Calculated properties

Crystal  Space group  Case  Theory  Remark  Result  experiment
MnRu3  P63/mmc  -  OFR2  -  V/N 12.9 Å³ per atom  -
Ti5TaCo6  Immm  -  r²SCAN  -  plasma frequency ωp 3.71 eV; square root of the mean-square Fermi velocity 3.37 ×10⁵ m/s; product of electrical resistivity ρ and carrier mean free path λ 13.2 ×10⁻¹⁶ Ω m²; smallest intraband plasma frequency 3.53 eV; Drude plasma energy (maximum over directions) 3.93 eV; resistivity × MFP along the best axis 12.0 ×10⁻¹⁶ Ω m²  -
rubidium tetraperoxoniobate  I-42m  p-type conduction  r²SCAN + spin-orbit coupling  The holes are so heavy that they may hop rather than move in bands, which the calculation assumes  maximum S²σ/τ at 300 K 9.0 ×10¹⁰ W/(m K² s); maximum S²σ/τ at 600 K 8.5 ×10¹⁰ W/(m K² s); maximum S²σ/τ at 900 K 7.2 ×10¹⁰ W/(m K² s)  -
spinel mercury chromium sulfide  -  -  r²SCANh  -  spin magnetic moment μS on the chromium atom 2.85 μB  ordered moment 2.7 μB (for Cr, give or take 0.1, at 1.5 K, by neutron diffraction, on a powder)
MgBeSn2As4  I-4  -  r²SCAN + spin-orbit coupling  The undoped crystal's own electrons and holes change the coefficient by 10 μV/K or more up to 10¹⁸ per cm³ at 900 K, and the second set's often at heavier doping and lower temperature too. Those values hang on the gap, and on giving electrons and holes the same relaxation time. r2SCAN usually makes a gap too narrow. HSE06 gives these bands a gap of 1.20 eV  undoped electrical conductivity over relaxation time at 600 K 0.0013 ×10¹⁸ per Ω m s; undoped electrical conductivity over relaxation time at 900 K 0.040 ×10¹⁸ per Ω m s  -
LaAsTe  Pnma  -  HSE  -  theoretical bandgap 0.45 eV  -
Hg4Ti2Te3S  P-3m1  -  r²SCAN  -  formation energy from the elements -0.56 eV per atom  -
B7N4P3  I-4m2  -  r²SCAN  -  V/N 8.1 Å³ per atom  -